{"formula": "Nb5Ag", "sg": "Cmmm, orthorhombic", "case": "uniaxial [100] strain of +3%", "xc": "MACE-MPA-0 (machine-learned potential)", "remark": "without LO-TO splitting", "highest optical phonon frequency at Γ [cm^-1]": 189}
{"formula": "strontium dioxide", "sg": "Immm, orthorhombic", "case": "uniaxial [100] strain of +2%", "xc": "PBEsol", "remark": "without LO-TO splitting", "highest optical phonon frequency at Γ [cm^-1]": 883, "measured": "unstrained SrO2 (I4/mmm): highest zone-centre phonon = 865 cm⁻¹ (powder, Raman)"}
{"formula": "TiCo2Pt", "sg": "P4/mmm", "case": "-1.5% biaxial strain in the (001) plane", "xc": "EAM (force field)", "remark": "doubtful: it relaxed to a cell whose proportions differ from the given one's by over 8%; without LO-TO splitting", "highest optical phonon frequency at Γ [cm^-1]": 305}
{"formula": "Sr6Si2NF", "sg": "Fm-3m, cubic", "xc": "r2SCAN+rVV10", "remark": "has imaginary modes; without LO-TO splitting", "highest optical phonon frequency at Γ [cm^-1]": 420}
{"formula": "Hf2TaSe4Te2", "sg": "P3m1, trigonal", "xc": "r2SCAN+D3(BJ)", "remark": "without LO-TO splitting", "highest optical phonon frequency at Γ [cm^-1]": 233}
{"formula": "Mn5Co6Ga", "sg": "Cmmm, orthorhombic", "xc": "r²SCAN", "remark": "without LO-TO splitting", "highest optical phonon frequency at Γ [cm^-1]": 315}
{"formula": "Ca2Os2Ge2C", "sg": "C2/m, monoclinic", "xc": "r²SCAN", "remark": "without LO-TO splitting", "highest optical phonon frequency at Γ [cm^-1]": 935}
{"formula": "cobalt monosilicide", "sg": "Immm, orthorhombic", "case": "[010], [001] shear strain component = +1.12%", "xc": "GFN1-xTB (tight binding)", "remark": "without LO-TO splitting", "highest optical phonon frequency at Γ [cm^-1]": 480, "measured": "unstrained CoSi (P213): highest zone-centre phonon = 420 cm⁻¹ (single crystal, infrared reflectivity)"}
{"formula": "ordered Hg0.25Cd0.75O", "sg": "Pmn21, orthorhombic", "xc": "r²SCAN", "remark": "without LO-TO splitting", "highest optical phonon frequency at Γ [cm^-1]": 470}
{"formula": "Ga2AlN2As", "sg": "Cm, monoclinic", "xc": "r²SCAN", "remark": "without LO-TO splitting", "highest optical phonon frequency at Γ [cm^-1]": 655}
{"formula": "SrCaGa2N2", "sg": "P4mm, tetragonal", "xc": "r²SCAN", "remark": "without LO-TO splitting", "highest optical phonon frequency at Γ [cm^-1]": 716}
{"formula": "Ca2Y2AgAuSe2Te4", "sg": "Amm2, orthorhombic", "xc": "r²SCAN", "remark": "without LO-TO splitting", "highest optical phonon frequency at Γ [cm^-1]": 179}
{"formula": "Cd5SnS4Se2", "sg": "P-3m1, trigonal", "xc": "r²SCAN", "remark": "without LO-TO splitting", "highest optical phonon frequency at Γ [cm^-1]": 258}
{"formula": "Mg4SSeTe2", "sg": "P3m1, trigonal", "xc": "r²SCAN", "remark": "without LO-TO splitting", "highest optical phonon frequency at Γ [cm^-1]": 369}
{"formula": "chalcopyrite AgGaS2", "sg": "I-42d", "xc": "PBEsol", "remark": "without LO-TO splitting", "highest optical phonon frequency at Γ [cm^-1]": 352, "measured": "highest zone-centre phonon = 368 cm⁻¹ (a transverse E mode)"}
{"formula": "LaPt4Pd", "sg": "P-6m2, hexagonal", "xc": "SG4", "remark": "without LO-TO splitting", "highest optical phonon frequency at Γ [cm^-1]": 235}
{"formula": "Cs2NaGaF6", "sg": "Fm-3m, cubic", "xc": "PBEsol", "remark": "without LO-TO splitting", "highest optical phonon frequency at Γ [cm^-1]": 485}
{"formula": "Ba2As2O5", "sg": "P21/c, monoclinic", "xc": "r²SCAN", "remark": "without LO-TO splitting", "highest optical phonon frequency at Γ [cm^-1]": 748}
{"formula": "Sc5Ge4", "sg": "Pnma, orthorhombic", "xc": "r²SCAN", "remark": "without LO-TO splitting", "highest optical phonon frequency at Γ [cm^-1]": 279}
{"formula": "ordered Ti0.75Hf0.25Al2", "sg": "P3m1, trigonal", "xc": "PBEsol", "remark": "without LO-TO splitting", "highest optical phonon frequency at Γ [cm^-1]": 542}
{"formula": "BaSrNb2O6", "sg": "Fm-3m, cubic", "xc": "HISS", "remark": "without LO-TO splitting", "highest optical phonon frequency at Γ [cm^-1]": 732}
{"formula": "LaRu2Al2B", "sg": "P4/mmm, tetragonal", "xc": "r²SCAN", "remark": "without LO-TO splitting", "highest optical phonon frequency at Γ [cm^-1]": 545}
{"formula": "SrSnTeO6", "sg": "P312, trigonal", "xc": "r²SCAN", "remark": "without LO-TO splitting", "highest optical phonon frequency at Γ [cm^-1]": 686}
{"formula": "Cd2In2O5", "sg": "R3m, rhombohedral", "xc": "MACE-MPA-0 (machine-learned potential)", "remark": "without LO-TO splitting", "highest optical phonon frequency at Γ [cm^-1]": 545}